Computed values

compound & space group & system & theory & remark & result & experiment \\
\hline
ordered AlP0.8Sb0.2 & Imm2 & - & DFT-PBEsol & - & incompressibility 78 GPa & - \\
chromium chloride CrCl2 & P21/c & - & r²SCAN+U & - & average Bader volume per Cr atom 12.2 Å3; average Bader volume per Cl atom 29.0 Å3 & - \\
Pd3V2S8 & Pbam & - & DFT-HSE06 & - & calculated bandgap 1.04 eV & - \\
Ti-Ru-Rh compound Ti5RuRh4 & P4/mmm & Ru-99 Mossbauer data & DFT-r2SCAN & - & isomer shift at Ru nuclei with respect to a metallic Ru absorber 0.00 mm/s; nuclear quadrupole coupling constant of ruthenium -0.10 mm/s; principal EFG component Vzz at the Ru site -1.29 ×10²¹ V/m²; EFG asymmetry (Ru) 0.00 & - \\
stannite Cu2CdSnSe4 & I-42m & Cd vacancy (V_Cd), growth conditions most conducive to defect formation & r²SCAN with HSE06 band edges & further charges may be stable & E_form at the VBM (q = 0) 1.67 eV; E_form at the VBM (q = -1) 1.71 eV; E_form at the VBM (q = -2) 1.85 eV & - \\
La-Sc-Zn compound LaSc5Zn6 & Immm & - & DFT-r2SCAN & - & TMF 36 K; Weiss constant θ 36 K & - \\
SrYPuO6 & P-31c & - & r²SCAN+U & - & net spin moment 0.11 Bohr magnetons per atom & - \\
Rh-Ni-Cu-Al compound RhNiCu2Al4 & Immm & - & DFT-HSE06 & - & calculated bandgap 0.00 eV & - \\
Sr-Ag-Ga-Sn compound SrAg2GaSn & I4mm & - & DFT-r2SCAN & - & stiffness coefficient c11 101 GPa; stiffness coefficient c12 24.3 GPa; stiffness coefficient c13 50.9 GPa; stiffness coefficient c33 88.9 GPa; stiffness coefficient c66 15.6 GPa & - \\
tantalum manganese carbide Ta7MnC8 & Fm-3m & - & DFT-r2SCAN & - & G 195 GPa; Young's modulus 481 GPa & - \\
Fe-Ni-Pt compound FeNi2Pt3 & Cmmm & - & DFT-r2SCAN & - & Fe-site μ_spin magnitude (incl. SOC) 3.39 μB; Ni-site μ_spin magnitude (incl. SOC) 0.89 μB; Pt-site μ_spin magnitude (incl. SOC) 0.38 μB; total spin magnetization with SOC 6.05 μB per formula unit & - \\
tetragonal InGaP2(100) [zincblende (110)] on tetragonal BaTe2(112) & - & - & r²SCAN+rVV10 & - & work of separation W_sep 0.75 J m⁻²; shortest distance across the interface 2.53 Å; interfacial dipole energy 0.72 eV & - \\
K4Ca4AsP3 & Pmm2 & - & DFT-HSE06 & - & calculated bandgap 2.29 eV & - \\
Cu2CdGeTe2S2 & C2 & - & DFT-r2SCAN & - & Cu-projected mean phonon frequency 114 cm^-1; Cd-projected mean phonon frequency 94 cm^-1; Ge-projected mean phonon frequency 185 cm^-1; Te-projected mean phonon frequency 115 cm^-1; S-projected mean phonon frequency 255 cm^-1 & - \\
C20H10N4O2 & P-1 & pressurized to 1 GPa & HSE06+D3(BJ) & - & calculated bandgap 1.79 eV & - \\
lanthanum titanium selenide LaTi4Se8 & R-3m & - & DFT-r2SCAN & - & DOS-weighted average of E − EF over occupied Se 4p states -3.50 eV & - \\
Sn3TeS6 & C2 & - & vdW-DF3-opt2 & - & average volume per atom 25.6 A^3/atom & - \\
yttrium tungsten nitride YWN3 & Ama2 & p-type transport & HSE06 + spin-orbit coupling & - & 600 K Seebeck coefficient when doped to 1e+18 carriers per cubic centimeter 756 μV/K; 600 K Seebeck coefficient when doped to 1e+19 carriers per cubic centimeter 558 μV/K; 600 K Seebeck coefficient when doped to 1e+20 carriers per cubic centimeter 360 μV/K; 600 K Seebeck coefficient when doped to 1e+21 carriers per cubic centimeter 167 μV/K & - \\
Ti-Ta-Nb-Rh compound TiTaNbRh & P4mm & - & DFT-r2SCAN & - & average net Bader charge per Ti atom 1.09 e; average net Bader charge per Ta atom 0.52 e; average net Bader charge per Nb atom -0.19 e; average net Bader charge per Rh atom -1.43 e & - \\
rhombohedral LaAlO3 & R-3c & - & DFT-PBEsol & - & modulus of rigidity (Hill average) 48.37 GPa; modulus of elasticity (Hill average) 134.1 GPa; elastic tensor component C13 96.95 GPa; elastic tensor component C33 405.7 GPa; elastic tensor component C44 97.24 GPa & C13 93 GPa (Brillouin scattering and ultrasound), C33 411 GPa (Brillouin scattering and ultrasound), C44 121 GPa (Brillouin scattering and ultrasound) \\
PdSe2 & Pa-3 & - & PET-OMAD-S (machine-learned potential) & - & average volume per atom 19.4 A^3/atom & PdSe2 (Pbca): volume 21.20 Å³/atom (diffraction) \\
Na2PdC2 & P-3m1 & - & DFT-r2SCAN & - & Fröhlich coupling constant αh 1.7; Fröhlich α for electrons 0.75 & - \\
Pt-Ni compound Pt7Ni2 & - & (11-20)-oriented film, ≈7-Å-thick layer, film plane {211} in the underlying cubic frame, outermost Pt exchanged for Au & DFT-HSE06 & doubtful & WF 5.03 eV & - \\
cesium barium uranium oxide Cs2BaU2O7 & I4/mmm & - & r²SCAN+U & - & electron DOS mass mde 8.2 m_e; effective density of states in the conduction band at room temperature 5.9e+20 cm⁻³; energy difference from the first conduction band to the next with the same spin 0.00 eV; mdh* 40 m_e; effective density of states at the valence band edge at room temperature 6.3e+21 cm⁻³; energy separation to the next valence band of the same spin 0.00 eV & - \\